InGeTe$_2$ (R$\bar{3}$m, No. 166), biaxial ε$_∥$ = +3%, (0001) plane by HSE06 hybrid DFT -> lowest Γ-point phonon frequency excluding acoustic modes (imaginary reported as negative) -37.17 cm-1
InRu$_2$Y$_3$ (P4/mmm, No. 123) by DFT (PBEsol) -> lowest Γ-point phonon frequency excluding acoustic modes (imaginary reported as negative) 65.59 cm-1
Ag$_2$Mg$_2$Ca (I4/mmm, No. 139), biaxial ε$_∥$ = -1%, (100) plane by HSE06 hybrid DFT -> lowest Γ-point phonon frequency excluding acoustic modes (imaginary reported as negative) 77.32 cm-1
InScMgSi (Pmmm, No. 47) by PET-OMat-S (machine-learned potential) -> lowest Γ-point phonon frequency excluding acoustic modes (imaginary reported as negative) 128.2 cm-1
Al2In2PAs3 (C2/m) by CHGNet 0.3.0 (machine-learned potential) -> lowest Γ-point phonon frequency excluding acoustic modes (imaginary reported as negative) -177.0 cm-1
EuSb2O4I (P4/mmm) by MACE-MPA-0 (machine-learned potential) -> lowest Γ-point phonon frequency excluding acoustic modes (imaginary reported as negative) 49.15 cm-1
AlGa$_2$InN$_2$As$_2$ (Pm, No. 6) by PET-OMat-S (machine-learned potential) -> lowest Γ-point phonon frequency excluding acoustic modes (imaginary reported as negative) 38.06 cm-1
TiHfGaAl (Pmmm) by HSE06 hybrid DFT -> lowest Γ-point phonon frequency excluding acoustic modes (imaginary reported as negative) 143.0 cm-1
In2Al3As2Sb3 (Imm2), on the lattice of In2Ga3As2Sb3 by DFT (PBEsol) -> lowest Γ-point phonon frequency excluding acoustic modes (imaginary reported as negative) 36.07 cm-1
RhRuBa$_2$Ge$_2$ (P$\bar{4}$m2, No. 115) by DFT (PBEsol) -> lowest Γ-point phonon frequency excluding acoustic modes (imaginary reported as negative) 72.05 cm-1
WVNb (P$\bar{3}$m1, No. 164), strained +5.4% in shear between [0001] and [1$\bar{1}$00] by HSE06 hybrid DFT -> lowest Γ-point phonon frequency excluding acoustic modes (imaginary reported as negative) 130.1 cm-1
Al6Hf4NbW (C2/m) by r2SCAN meta-GGA -> lowest Γ-point phonon frequency excluding acoustic modes (imaginary reported as negative) -48.22 cm-1
PdAg$_3$ (Pm$\bar{3}$m, No. 221), at the lattice parameters of Ag$_3$Cu by DFT (PBEsol) -> lowest Γ-point phonon frequency excluding acoustic modes (imaginary reported as negative) 137.2 cm-1
CrB-type ScSi (Cmcm, No. 63) by PET-OMat-S (machine-learned potential) -> lowest Γ-point phonon frequency excluding acoustic modes (imaginary reported as negative) 184.0 cm-1
B20 RuGe, +2% [111] uniaxial strain by PET-OMat-S (machine-learned potential) -> lowest Γ-point phonon frequency excluding acoustic modes (imaginary reported as negative) 102.7 cm-1
HgZr$_5$ (P4/mmm, No. 123), at the lattice parameters of Zr$_5$Zn by r2SCAN meta-GGA -> lowest Γ-point phonon frequency excluding acoustic modes (imaginary reported as negative) 61.55 cm-1
Nb2Ni2GeSi (P4mm) by DFT (PBEsol) -> lowest Γ-point phonon frequency excluding acoustic modes (imaginary reported as negative) 125.6 cm-1, basal-plane resistivity due to electron-phonon scattering at 300 K 43.61 μΩ·cm, e-ph resistivity at 300 K (I ∥ c) 16.01 μΩ·cm, electron-phonon coupling strength λ 0.332, electron mean free path (EMFP) at 300 K 4.349 nm
TaAl$_2$C$_3$ (P$\bar{3}$m1, No. 164), biaxial ε$_∥$ = +1%, (10$\bar{1}$0) plane by MACE-MPA-0 (machine-learned potential) -> lowest Γ-point phonon frequency excluding acoustic modes (imaginary reported as negative) 69.11 cm-1
TaAlPb$_2$O$_6$ (Fm$\bar{3}$m, No. 225) by DFT (PBEsol) -> lowest Γ-point phonon frequency excluding acoustic modes (imaginary reported as negative) 30.71 cm-1, mean electronic dielectric constant ε$_∞$ 6.569, orientationally averaged refractive index in the long-wavelength limit 2.563, birefringence n$_∥$ − n$_⊥$ relative to the optic axis 0.000
L12 TiNi3 (Pm-3m) by EAM (force field) -> lowest Γ-point phonon frequency excluding acoustic modes (imaginary reported as negative) 172.7 cm-1
hexagonal PdTe, biaxial ε$_∥$ = +1.2%, (10$\bar{1}$0) plane by r2SCAN meta-GGA -> lowest Γ-point phonon frequency excluding acoustic modes (imaginary reported as negative) 70.34 cm-1, electron-phonon coupling strength λ 0.800, electron mean free path (EMFP) at 300 K 4.357 nm [lab value: unstrained PdTe (P63/mmc): electron–phonon coupling constant = 0.7 (polycrystal, by McMillan's formula, McMillan formula from Tc and a Debye temperature of 200 K)]
Ni$_4$RhTa (F$\bar{4}$3m, No. 216) by r2SCAN meta-GGA -> lowest Γ-point phonon frequency excluding acoustic modes (imaginary reported as negative) 121.5 cm-1
BiSr$_2$Cs$_2$As (P4mm, No. 99) by PET-OMAD-S (machine-learned potential) -> lowest Γ-point phonon frequency excluding acoustic modes (imaginary reported as negative) 22.79 cm-1
AlAs (P4$_2$/mnm, No. 136) by r2SCAN meta-GGA -> lowest Γ-point phonon frequency excluding acoustic modes (imaginary reported as negative) 22.67 cm-1, lattice thermal conductivity at 300 K, averaged over x, y and z 34.17 W/m·K, κ$_{ph}$(300 K) perpendicular to the c axis 29.04 W/m·K, lattice thermal conductivity κ$_L$ along c at 300 K 44.42 W/m·K, mean phonon thermal conductivity κ$_{ph}$ at 300 K, excluding phonon-isotope scattering 34.17 W/m·K [lab value: AlAs (F-43m): thermal conductivity = 0.8 W/(cm K) (300 K); AlAs (sphalerite, F-43m): thermal conductivity = 84 W/(m K) (300 K)]
SnAu$_2$Cd (Pm, No. 6) by SevenNet-l3i5 (machine-learned potential) (remark: doubtful: it relaxed to a cell whose proportions differ from the given one's by over 8%) -> lowest Γ-point phonon frequency excluding acoustic modes (imaginary reported as negative) 32.66 cm-1
beta-Mo$_2$HfO$_8$ (C2/c, No. 15), biaxial ε$_∥$ = -1%, (001) plane by HSE06 hybrid DFT -> lowest Γ-point phonon frequency excluding acoustic modes (imaginary reported as negative) 68.89 cm-1
AlMg$_2$NaS$_4$ (I$\bar{4}$2m, No. 121), +2.4% biaxial strain in (100), no Poisson relaxation by r2SCAN meta-GGA -> lowest Γ-point phonon frequency excluding acoustic modes (imaginary reported as negative) 119.3 cm-1, mean electronic dielectric constant ε$_∞$ 3.705, orientationally averaged refractive index in the long-wavelength limit 1.925
CaAu2P4 (I4/mmm) by DFT (PBEsol) -> lowest Γ-point phonon frequency excluding acoustic modes (imaginary reported as negative) -66.95 cm-1
ZrLaBa$_2$O$_6$ (C2/m, No. 12) by MACE-MPA-0 (machine-learned potential) -> lowest Γ-point phonon frequency excluding acoustic modes (imaginary reported as negative) 46.35 cm-1
AuMoZrHf (F$\bar{4}$3m, No. 216) by r2SCAN meta-GGA -> lowest Γ-point phonon frequency excluding acoustic modes (imaginary reported as negative) 119.9 cm-1, electron-phonon coupling strength λ 0.415, electron mean free path (EMFP) at 300 K 5.194 nm
SnGaAgO$_4$ (I$\bar{4}$, No. 82), at the lattice parameters of AgScSnO$_4$ by DFT (PBEsol) -> lowest Γ-point phonon frequency excluding acoustic modes (imaginary reported as negative) 34.09 cm-1
HgZnSeTe (P3m1, No. 156), biaxial ε$_∥$ = +1.5%, (001) plane by r2SCAN meta-GGA -> lowest Γ-point phonon frequency excluding acoustic modes (imaginary reported as negative) 20.93 cm-1